Calculated properties

scheelite-type lithium gadolinium molybdate (space group No. 82) by HSE06 => computed direct gap Eg^dir 4.66 eV
C₃₂H₃₄ (space group No. 2) by HSE06 => computed direct gap Eg^dir 4.82 eV, computed energy gap including spin-orbit interaction 4.82 eV
YPaSe4 (space group C2/m) by HSE06 => computed direct gap Eg^dir 2.01 eV, computed energy gap including spin-orbit interaction 1.79 eV, computed minimum vertical band gap in the presence of SOC 1.93 eV
NaLi₂US₄ (space group No. 119) by HSE06 => computed direct gap Eg^dir 2.26 eV
Ag₄P₃Se₄ (space group No. 2) by HSE06 => computed direct gap Eg^dir 2.04 eV, computed energy gap including spin-orbit interaction 1.90 eV
BaCo(SO₄)₂ (space group No. 2) by HSE06 => computed direct gap Eg^dir 4.99 eV
Tl₂TiTe₃O₁₂ (space group No. 5) by r2SCAN => computed direct gap Eg^dir 2.72 eV, computed energy gap including spin-orbit interaction 2.43 eV
K₂PuO₂F₄ (space group No. 12) by HSE06 => computed direct gap Eg^dir 4.02 eV
copper antimony disulfide (space group No. 9) by HSE06 => computed direct gap Eg^dir 1.67 eV, computed energy gap including spin-orbit interaction 1.58 eV, computed minimum vertical band gap in the presence of SOC 1.64 eV [expt.: CuSbS2 (Pnma): optical gap = 1.5 eV (surface oxidised to antimony oxide, optical measurements); CuSbS2 (orthorhombic chalcostibite, Pnma): smallest direct gap = 1.41 eV (powder, UV-VIS-NIR diffuse reflectance)]
Pa(SO4)2F (space group P-3m1) by HSE06 => computed direct gap Eg^dir 3.62 eV, computed energy gap including spin-orbit interaction 3.47 eV, computed minimum vertical band gap in the presence of SOC 3.47 eV
CaMg₂Bi₂ (space group No. 164) by HSE06 => computed direct gap Eg^dir 1.06 eV, density ρ 5.59 g/cc, ΔE vs. competing phases -88 meV atom⁻¹ [expt.: density = 5.8 g/cm³ (Al2CaSi2 type, direct density measurement)]
CdZnTe₂ (space group No. 115) by GW (G0W0@r2SCAN) => computed direct gap Eg^dir 2.06 eV, spectral weight of the quasiparticle peak at the VBM 0.78, spectral weight of the quasiparticle peak at the CBM 0.80, computed energy gap including spin-orbit interaction 1.80 eV, computed minimum vertical band gap in the presence of SOC 1.80 eV
BaSrSn (space group No. 216) by r2SCAN => computed direct gap Eg^dir 0.52 eV, computed energy gap including spin-orbit interaction 0.48 eV
MnHCO₃ (space group No. 14) by r2SCAN+U+rVV10 => computed direct gap Eg^dir 1.97 eV
AgZnAuSiTe₄ (space group No. 82) by HSE06 => computed direct gap Eg^dir 1.16 eV
CaMgMo₂O₈ (space group No. 119) by HSE06 => computed direct gap Eg^dir 5.23 eV, computed energy gap including spin-orbit interaction 5.21 eV